At the r2SCAN+U level, colquiriite-type CrCaLiF6 shows a mh (∥ ab) of 39 mₑ and a m*h,∥c of 28 mₑ.

At the r2SCAN+rVV10 with HSE06 band edges level, NaBr (100) deposited on Ba3P4 (110) shows a band offset VBM(NaBr) − VBM(Ba3P4) of -3.09 eV and a band offset CBM(NaBr) − CBM(Ba3P4) of 1.18 eV.

According to r2SCAN + SOC, p-type transport in ZnAg2SiO4 [Pc, monoclinic] (remark: The undoped crystal's own electrons and holes change the coefficient by 10 μV/K or more up to 10¹⁹ per cm³ at 900 K, and the second set's often at heavier doping and lower temperature too. Those values, of which some even have their sign reversed, hang on the gap, and on giving electrons and holes the same relaxation time. r2SCAN usually makes a gap too narrow. HSE06 gives these bands a gap of 2.18 eV; The holes are so heavy that they may hop rather than move in bands, which the calculation assumes) has a thermoelectric power (TEP) at 900 K with doping of 1e+18 per cubic centimetre of -410 μV K⁻¹, a thermoelectric power (TEP) at 900 K with doping of 1e+19 per cubic centimetre of 531 μV K⁻¹, a thermoelectric power (TEP) at 900 K with doping of 1e+20 per cubic centimetre of 457 μV K⁻¹ and a thermoelectric power (TEP) at 900 K with doping of 1e+21 per cubic centimetre of 260 μV K⁻¹.

According to r2SCAN, InCa3 [P63/mmc, hexagonal] has a formation energy relative to the convex hull of 64 meV per atom, an energy of cohesion of 2.49 eV per atom and a mass per unit volume of 2.97 g/cm^3.

According to r2SCAN+D3(BJ), TaSe2 [R-3m, rhombohedral] (+0.8% uniaxial strain along [1-100]) has a volume per atom of 22.5 Å3/atom. Experiment gives unstrained TaSe2 (P63/mmc) a volume of 21.75 Å³/atom (diffraction).

According to G₀W₀@PBE, InO3H3 [R-3, rhombohedral] (on the r2SCAN structure) has a calculated Eg^dir of 5.40 eV. Measurements on InO3H3 (cubic, Im-3) find a band gap of 4.99 eV (powder, UV-vis diffuse reflectance).

According to r2SCAN+U+rVV10, MoRbCs2Br6 [Fm-3m, cubic] has a formation energy relative to the convex hull of 35 meV per atom and a mass per unit volume of 4.03 g/cm^3.

According to PET-OMat-S+D3(BJ) (machine-learned potential), InGaSe3 [Cmc21] has a Hill-averaged shear modulus GH of 13.36 GPa, a Young's modulus E in the Hill approximation of 35.39 GPa and a νH of 0.325.

At the r2SCAN shifted to the HSE06 gap level, PdHfF6 [P-31c] shows a long-wavelength limit of the optical refractive index n∞ of 1.57, an ion-clamped dielectric constant of 2.47, a RI at 589 nm of 1.59, a long-wavelength Δn of 0.028, a Δn at 589 nm of 0.031 and an Abbe value of 46.

At the PBE0 level, substitutional Mo on the In site neighboring H at an interstitial site in c-In2O3 shows an E(3+/4+) - E_VBM of 1.72 eV and an E(2+/3+) - E_VBM of 2.37 eV.

According to r2SCAN+rVV10, C8H10N4NiO6S2 [P-1, triclinic] has an rms vibrational amplitude of O in the a direction at 298 K of 0.141 Å, a √⟨u_b²⟩ of O at 298 K of 0.137 Å, an rms vibrational amplitude of oxygen in the c direction at 298 K of 0.112 Å, an rms vibrational amplitude of N in the a direction at 298 K of 0.119 Å, a √⟨u_b²⟩ of N at 298 K of 0.120 Å and an rms vibrational amplitude of nitrogen in the c direction at 298 K of 0.096 Å.

According to r2SCAN, ZnBaGeO4 [P63, hexagonal] has a Ge–O nearest-neighbor distance of 1.75 Å, a Zn–O nearest-neighbor distance of 1.93 Å and a Ba–O nearest-neighbor distance of 2.62 Å.

According to PET-OMATPES (a learned potential that was trained on r2SCAN), at its own relaxed structure and not DFT's, zinc-blende ZnS has an E_form of -0.98 eV per atom. When it is measured, the formation enthalpy is -206 kJ/mol (298 K, thermochemical tables).

According to r2SCAN, Ba3Ge2B6O16 [P-1, triclinic] has a static k value of 9.0.

According to rigid-ion Morse (force field), Li2O [Fm-3m] (-0.5% uniaxial strain along [001]) has a volume per atom of 8.2 Å3/atom. When unstrained Li2O (Fm-3m) is measured, the volume is 8.18 Å³/atom (diffraction).

According to r2SCAN, AgPt6Fe [P4/mmm, tetragonal] has a density of states at the Fermi energy including spin-orbit interaction of 0.79 per eV per atom.

According to r2SCAN, CaAuCd [Pnma] has a DOS at EF of 0.42 per eV per atom.

At the r2SCAN level, Al2Cu6Ca3 [Im-3m, cubic] shows a volume per atom of 17.8 Å3/atom.

According to r2SCAN, La5Ir2Zn5 [C2/m] has a 400–700 nm absorption cross section per volume of a sphere in water in the small-particle limit of 20 μm²/μm³ and a 700–1350 nm absorption cross section per volume of a sphere in water in the small-particle limit of 5.5 μm²/μm³.

According to r2SCAN+rVV10, UHgAgBr6 [P-31c, trigonal] has a net magnetic moment μ of 0.00 μB per atom.

According to r2SCAN+rVV10 and r2SCAN, As2S5 [C2/c, monoclinic] has a vibrational frequency with the highest IR intensity of 281 cm^-1, a highest infrared intensity among the vibrational modes of 747 km/mol, a sum of IR intensities of 1500 km/mol and a maximum polar LO phonon wavenumber of 539 cm^-1.

According to r2SCAN, LaPd2ZnGa [I-4m2] has a perceptual lightness L* of 79, a CIE a* of 6, a CIE b* of 8 and a C*ab of 10.

At the HSE06 level, KFr2I3 [P-3m1, trigonal] (P3m1 order with 33% unlike pairs) shows an E_form of -1.67 eV per atom.

At the HSE06 level, the RhLaMgGe2(100) surface [I-4m2, tetragonal] (8.3 Å film) shows an E_vac − EF of 3.29 eV.

At the HSE06 level, Cu2TlCs2F7 [I4/mmm, tetragonal] shows a calculated Eg^dir of 3.72 eV.

According to r2SCAN, CrNa2PN4 [I-4, tetragonal] has a volume per atom of 12.1 Å3/atom.

According to r2SCAN, the Ba2Si5N8(112) surface [Pmn21, orthorhombic] (remark: may be polar) has a surface energy of 1.91 J/m2.

According to r2SCAN+rVV10, C14H19NO2 [P21, monoclinic] has an n-type DOS effective mass of 6.5 mₑ, an effective density of states at the conduction band edge at 300 K of 4.1e+20 cm^-3, a ΔE to next CB of 0.00 eV, an effective mass (holes) of 3.9 mₑ, a hole density-of-states effective mass of 5.6 mₑ and an effective valence band density of states (300 K) of 3.3e+20 cm^-3.

At the r2SCAN with HSE06 band edges level, a Mo-on-Y antisite defect in Y2MoO12Se3 [P-1, triclinic] (site 2i at 0.2 0.18 0.17) shows an E(−/0) - E_VBM of 3.29 eV, an E_CBM - E(−/0) of 0.89 eV and an E(2−/−) - E_VBM of 4.01 eV.

At the r2SCAN+rVV10 level, C7H7ClN4 [P21/c, monoclinic] shows an electron effective mass of 7.60 mₑ.

At the r2SCAN+rVV10 level, the AlAsO4 (01-12)/InNbO4 (010) interface shows an interfacial work of separation of 1.32 J/m2 and a d_min (film–substrate) of 1.89 Å.

According to r2SCAN, Fe4CaAs3 [Pnma, orthorhombic] has a plasma frequency of 1.67 eV, an rms electron group velocity at EF of 1.87 ×10⁵ m/s, a figure of merit ρ0λ of 36.1 ×10⁻¹⁶ Ω m², a lowest Drude plasma frequency of 1.12 eV, an ωp,max of 2.29 eV and a resistivity scaling figure of merit ρλ for the best axis of 20.6 ×10⁻¹⁶ Ω m².